DFT results

* LiH5TeO6 [No. 1], spin-restricted: r²SCAN+rVV10 formation energy -1.24 eV per atom
* zinc-blende boron phosphide, (110) biaxial strain, ε_∥ = +1.5%, ε_⊥ = 0: GGA-PBE directional harmonic mean hole mass ⟨1/m_h*⟩⁻¹ 0.281 m0, strain-induced change in total energy 6.363 meV/atom, average in-plane stress (σ_xx + σ_yy)/2 (tensile > 0) 6.201 GPa
* Bi2Hg3S2Cl8 [No. 12]: GGA-PBE magnetic moment 0.00 μ_B/atom
* Li5FeN2 [P6/mmm]: r²SCAN density 2.24 g/cm3, energy relative to competing phases 23 meV/atom, E_coh 3.18 eV per atom, DOS at E_F 0.06 per eV per atom
* 4H-SiC [P63mc], started as P63mc: HSE computed E_g 3.17 eV [measured: band gap 3.27 eV (4H)]
* Cs2WZn2As4 [No. 132]: r²SCAN+rVV10 density 5.83 g/cm3, E_coh 3.28 eV per atom
* BaYIO6 [P312]: r²SCAN formation energy -2.07 eV per atom
* PbSi2Ge3 [No. 44], (010) surface, 18.4 Å thick film: GGA-PBEsol WF 4.67 eV
* L12 Cu3Pd [No. 221]: LAK N(E) within ~0.4 eV of E_F 0.314 states/eV per atom
* Hf2TiB6 [No. 194]: r²SCAN B_0 255 GPa
* GaSb2PAs2 [I-4m2]: PET-MAD-S 1.6 (machine-learned potential) minimum optical phonon frequency ω_min at the Γ point (imaginary modes negative) -73.78 cm⁻¹
* rock-salt NaCl [Fm-3m]: GGA-PBEsol unit-cell edge length a 5.604 Å, density 2.206 g/cm3, mean nearest-neighbor separation 2.802 Å [measured: a = 5.64 Å, density 2.165 g/cm³ (halite, 298 K)]
* Zr3O [No. 162]: PBEsol, at 300 K with vibrations vibrationally corrected PBEsol equilibrium volume at room temperature 17.70 Å3/atom [measured: Zr3O (R-3c): volume 17.83 Å³/atom (diffraction)]
* KLa2I5 [I4/mcm]: HSE06+D3 computed E_g (direct) 0.77 eV, density 5.65 g/cm3
* Ge4SSe2Te [No. 6], (001) biaxial strain, ε_∥ = +2.25%, ε_⊥ = 0: rVV10 strain-induced change in total energy 6.549 meV/atom, average in-plane stress (σ_xx + σ_yy)/2 (tensile > 0) 1.693 GPa
* TaBeB [No. 194]: r²SCAN density 11.26 g/cm3, E_coh 6.69 eV per atom, DOS at E_F 0.081 per eV per atom
* SrPt2 [Fd-3m]: GGA-PBE formation energy -0.88 eV per atom
* t-hafnium oxide: GGA-PBEsol ε_∞ (isotropic average) 5.133 [measured: HfO2 (phase not stated): electronic permittivity 4 (refractive index squared)]
* ScInO3 [No. 148]: r²SCAN computed E_g 3.90 eV
* Co2ZrSi2 [No. 139], pressurized to 15 GPa: PET-OMAD-S (machine-learned potential) V/N 12.3 Å3/atom
* Nb3AuB4 [No. 47]: r²SCAN density 9.46 g/cm3, energy relative to competing phases 88 meV/atom, DOS at E_F 0.45 per eV per atom
* CsBr2F [P4/mmm]: r²SCAN+rVV10 computed Kane energy at the minimum direct band gap 0.02 eV
* Dy2Ru3Ge5 [No. 128]: r²SCAN density 9.58 g/cm3, energy relative to competing phases 8 meV/atom, DOS at E_F 0.29 per eV per atom
* CaCN2 (calcium cyanamide) [No. 166]: r²SCAN+rVV10 magnetic moment 0.00 μ_B/atom